At the HSE level, HfSe (I4_1md) shows a calculated smallest direct gap of 0.247 eV. According to r2SCAN shifted to the HSE06 gap with spin–orbit coupling, PbLa2F8 (C2/m) has an onset of direct absorption at 1 per μm of 6.41 eV, a calculated onset above band gap of 0.00 eV, an onset of direct absorption at 10 per μm of 6.41 eV, a direct absorption at 589 nm of 0.00 per μm and an efficiency of an ideal solar cell 0.5 μm thick by direct absorption of 0.0 %. According to SevenNet-l3i5+D3(BJ) (machine-learned potential), Zn2SnGeO6 (R3) has a transverse speed of sound in a polycrystal of 3.560 km/s and an elastic Debye temperature of 538.6 K. At the HSE06+D3 level, KTP-type KTiO(AsO4) (remark: of the electrons alone, at long wavelengths) shows a refractive index of 1.80 and a birefringence of 0.0990. Measurements on it find a size of the birefringence of 0.0863 (at 1064 nm). According to r²SCAN, Hg3S2F2 (I213) has a powder d of 0.53 pm/V, a largest d with pump and harmonic polarised alike of 0.72 pm/V, a refractive index of 2.292 and a Miller ratio of 0.007 pm/V. According to r²SCAN, Sr2Mg3Ga2 (C2/m) has a mean Bader basin volume (Sr) of 22.7 Å³, a mean Bader basin volume (Mg) of 15.8 Å³ and a mean Bader basin volume (Ga) of 48.6 Å³. At the r²SCAN level, Sr3Cu4Ga2 (C2/m) shows a unscreened plasma energy of free electrons of 3.44 eV, a least unscreened plasma energy over polarisations of 1.82 eV, a lowest plasmon of 3.18 eV, a width of clear window above plasmon of 0.00 eV, a plasmonic quality −ε1/ε2 at 633 nm of 0.67 and a sunlight absorbed by an opaque piece of 37 %. According to r²SCAN, RbSeF5 (Pnma) has an electron density of states mass of 1.3 m_e, an effective density of conduction states at 300 K of 3.6e+19 per cm³, a distance to the next conduction band of 0.51 eV, a hole mass of 18 m_e, a hole density of states mass of 17 m_e and an effective density of valence states at 300 K of 1.7e+21 per cm³. At the r²SCAN level, luzonite Ga3AlAs4 (P-43m) shows a volume of 22.8 Å³ per atom. At the r2SCAN shifted to the HSE06 gap level, TlBa2NbO6 (I4/m) shows a refractive index at 589 nm (across c) of 2.23 and a refractive index at 589 nm (along c) of 2.24. At the GGA-PBEsol level, hexagonal LiO (under biaxial strain of -0.8% in the (10-10) plane) shows a volume of 7.9 Å³ per atom. Experiment gives unstrained LiO (P63/mmc) a volume of 8.47 Å³/atom (diffraction). According to r2SCAN+U, Ni2Mo3O8 (P63mc) has a bulk modulus of 192 GPa. According to r2SCAN+rVV10, Ag2AmBr8 (C2/m) has an energy above hull of 93 meV/atom, a cohesive energy of 2.64 eV/atom, a density of 5.02 g/cm³ and a formation energy with spin-orbit coupling of -0.767 eV/atom. According to r²SCAN, Ta4Nb3V (P4/mmm) has a volume of 17.5 Å³ per atom. According to r2SCAN and r2SCAN+rVV10, MoSbOF9 (P2_1/c) has a highest polar longitudinal frequency of 1097 cm-1. According to r²SCAN, Ni2IrGa3(11-20) (P-3m1) (nonmagnetic calculation) has a surface energy of 1.09 J/m².